compound & space group & case & functional & remark & result & measured \\
\hline
Ca(OH)Cl·4H$_2$O & P$\bar{1}$ & - & r2SCAN+rVV10 & - & effective hole mass for density of states calculations 10 m0; valence-band effective DOS at 300 K 8.3e+20 cm⁻³; energy separation ΔE to the next valence band 0.05 eV & - \\
SnBrCl & Pnma & (100) surface, ending in Cl over Sn & r2SCAN+rVV10 & - & mean of the two principal surface stresses (tension positive) 0.0 N/m & - \\
MgGeN$_2$ & I$\bar{4}$2d & point defect Ge$_\text{N}$, at the chemical potentials of the host's decomposition phases & r2SCAN with HSE06 band edges & - & midgap formation energy 4.79 eV & - \\
ferroelectric orthorhombic HfO$_2$ & - & Ta$_\text{Hf}$-Al$_\text{Hf}$ pair & hybrid DFT (HSE06) & some electrons of Al_Hf–Ta_Hf(-6) may be the host's own; Al_Hf–Ta_Hf(-6) may not be converged; some electrons of Ta_Hf(-5) may be the host's own; Ta_Hf(-5) may not be converged & binding energy for Al$_\text{Hf}^{-}$ + Ta$_\text{Hf}^{5-}$ -> (Al$_\text{Hf}$-Ta$_\text{Hf}$)$^{6-}$ (> 0 is attractive) -0.31 eV & - \\
Nb-In-Sn compound Nb$_2$InSn & C2/m & - & DFT (r2SCAN) & - & V/N 20.5 Å3/atom & - \\
C18H18Cl2N2 & P21/c & - & r2SCAN+rVV10 & - & C–H nearest-neighbor distance 1.08 Å; C–N nearest-neighbor distance 1.28 Å; nearest-neighbour spacing d(C–C) 1.39 Å; C–Cl nearest-neighbor distance 1.75 Å & - \\
Al$_2$Cu$_2$Pd$_2$TiZr & P$\bar{4}$m2 & ε_[001] = +0.75%, uniaxial & r2SCAN-L & - & DOS within ~0.2 eV of E$_F$ 0.467 states/eV per atom; elastic strain energy 0.271 meV atom⁻¹; σ$_{uniaxial}$ (tensile > 0) 0.444 GPa & - \\
Nb6InSi & Pm-3 & - & DFT (r2SCAN) & - & 3p-projected electron count per Si site in the occupied bands 2.8; occupied Si 3p band centre relative to E$_F$ -3.27 eV & - \\
GaZnON & Pca2$_1$ & - & DFT (r2SCAN) & - & elastic shear modulus 73 GPa; E-modulus 192 GPa & - \\
silver molybdenum telluride (AgMo$_6$Te$_6$) & C2/m & - & r2SCAN+rVV10 & - & V/N 25.1 Å3/atom & volume 24.63 Å³/atom (diffraction) \\
strontium beryllium oxide (SrBe$_3$O$_4$) & P$\bar{6}$2c & point defect Sr$_\text{i}$, at the allowed chemical potentials that minimize its formation energy & r2SCAN with HSE06 band edges & - & charge-state +2 formation energy (E$_F$ at the VB maximum) -5.27 eV; charge-state 0 formation energy (E$_F$ at the VB maximum) 4.25 eV & - \\
glassy silicon aluminum yttrium oxynitride (Al/(Si+Al+Y) = 0.34, Y/(Si+Al+Y) = 0.28, N/(N+O) = 0.31) & - & - & hybrid DFT (HSE06) & a learned potential made the glass & calculated electronic band gap taking tail states into account 4.320 eV & - \\